Calculated properties

Formula & Space group & System & Method & Result & experimental value \\
\hline
alpha-NaFeO2-type KBiS2 & - & - & GGA-PBEsol & lowest zone-center optical phonon frequency (negative if imaginary) 72.14 cm^-1; mean coefficient of linear thermal expansion at T = 300 K 18.84 10⁻⁶/K; linear thermal expansivity normal to the c-axis at 300 K 17.97 10⁻⁶/K; linear thermal expansion coefficient parallel to the c axis at 300 K 20.57 10⁻⁶/K; Grüneisen parameter at 300 K 1.592; heat capacity at 300 K under constant pressure 97.96 J/(mol K) & - \\
PrAcI6 & P-6 & - & PET-OMat, harmonic (on a structure that the potential relaxed and DFT didn't) & first phononic band gap edge ratio from a machine-learned interatomic potential (upper/lower, 1 when there is no gap) 1; E_ZP (ML potential) 13.9 meV atom⁻¹; MLIP vibrational entropy S_vib at 298 K 420.0 J/(mol K); harmonic phonon heat capacity at 298 K calculated with a machine-learned potential 196.8 J/(mol K) & - \\
monoclinic ordered CdSe0.5S0.5 & Cm & - & PET-OMAD-S (machine-learned potential) & mean coefficient of linear thermal expansion at T = 300 K 3.844 10⁻⁶/K; Grüneisen parameter at 300 K 0.428; heat capacity at 300 K under constant pressure 47.36 J/(mol K); entropy S at T = 298.15 K 80.18 J/(mol K) & - \\
VIr3 & Pm-3m & - & PET-OMAD-S (machine-learned potential) & mean coefficient of linear thermal expansion at T = 300 K 7.210 10⁻⁶/K; Grüneisen parameter at 300 K 2.430; heat capacity at 300 K under constant pressure 96.08 J/(mol K); entropy S at T = 298.15 K 131.36 J/(mol K) & - \\
orthorhombic Na2AuP & Cmcm & - & r²SCAN, quasi-harmonic to first order, at constant pressure & constant-pressure heat capacity C_p at 300 K computed with the r2SCAN functional 98.8 J/(mol K) & - \\
rock-salt LaSb & Fm-3m & - & GGA-PBEsol & mean coefficient of linear thermal expansion at T = 300 K 10.13 10⁻⁶/K; Grüneisen parameter at 300 K 1.446; heat capacity at 300 K under constant pressure 49.38 J/(mol K); entropy S at T = 298.15 K 86.12 J/(mol K) & - \\
A15 V3Rh & - & - & GGA-PBEsol & lowest zone-center optical phonon frequency (negative if imaginary) 153.7 cm^-1; mean coefficient of linear thermal expansion at T = 300 K 6.744 10⁻⁶/K; Grüneisen parameter at 300 K 1.626; heat capacity at 300 K under constant pressure 94.36 J/(mol K); entropy S at T = 298.15 K 107.36 J/(mol K) & - \\
KPdNO5 & P3 & - & a learned potential, harmonic, on a structure that the potential relaxed and DFT didn't & MLIP vibrational entropy S_vib at 298 K 165.6 J/(mol K) & - \\
Nb & Im-3m & at 6 GPa & GGA-PBEsol & mean coefficient of linear thermal expansion at T = 300 K 6.141 10⁻⁶/K; Grüneisen parameter at 300 K 1.547; heat capacity at 300 K under constant pressure 24.87 J/(mol K); entropy S at T = 298.15 K 34.37 J/(mol K) & Nb (Im-3m) at ambient pressure: linear thermal expansion coefficient = 7.1 10⁻⁶/K (295 K), Grüneisen parameter = 1.58; Nb (bcc, Im-3m) at ambient pressure: heat capacity = 25.1 J/(mol K), standard entropy = 36.5 J/(mol K) (298 K, marked uncertain) \\
wurtzite ZnTe & P63mc & - & GGA-PBEsol & lowest zone-center optical phonon frequency (negative if imaginary) 44.19 cm^-1; mean coefficient of linear thermal expansion at T = 300 K 8.009 10⁻⁶/K; linear thermal expansivity normal to the c-axis at 300 K 7.923 10⁻⁶/K; linear thermal expansion coefficient parallel to the c axis at 300 K 8.182 10⁻⁶/K; Grüneisen parameter at 300 K 0.839; heat capacity at 300 K under constant pressure 48.36 J/(mol K) & ZnTe (F-43m): linear thermal expansion coefficient = 8.2 10⁻⁶/K (300 K); ZnTe (sphalerite, F-43m): linear thermal expansion coefficient = 8.19 10⁻⁶/K (300 K), heat capacity = 51 J/(mol K) (298 K); ZnTe (zincblende, F-43m): Grüneisen parameter = 0.07 (low-temperature limit, from thermal expansion) \\
wurtzite ZnS & P63mc & - & GGA-PBEsol & entropy S at T = 298.15 K 58.94 J/(mol K) & ZnS (sphalerite, F-43m): standard entropy = 57.7 J/(mol K) (298.15 K) \\
rock-salt PbTe & - & - & GGA-PBEsol & mean coefficient of linear thermal expansion at T = 300 K 18.11 10⁻⁶/K; Grüneisen parameter at 300 K 1.993; heat capacity at 300 K under constant pressure 50.96 J/(mol K); entropy S at T = 298.15 K 108.48 J/(mol K) & linear thermal expansion coefficient = 19.8 10⁻⁶/K (300 K), Grüneisen parameter = 2 (approximate value), heat capacity = 12.082 cal/(mol K) (298 K), standard entropy = 110 J/(mol K) (298.15 K, evaluated compilation) \\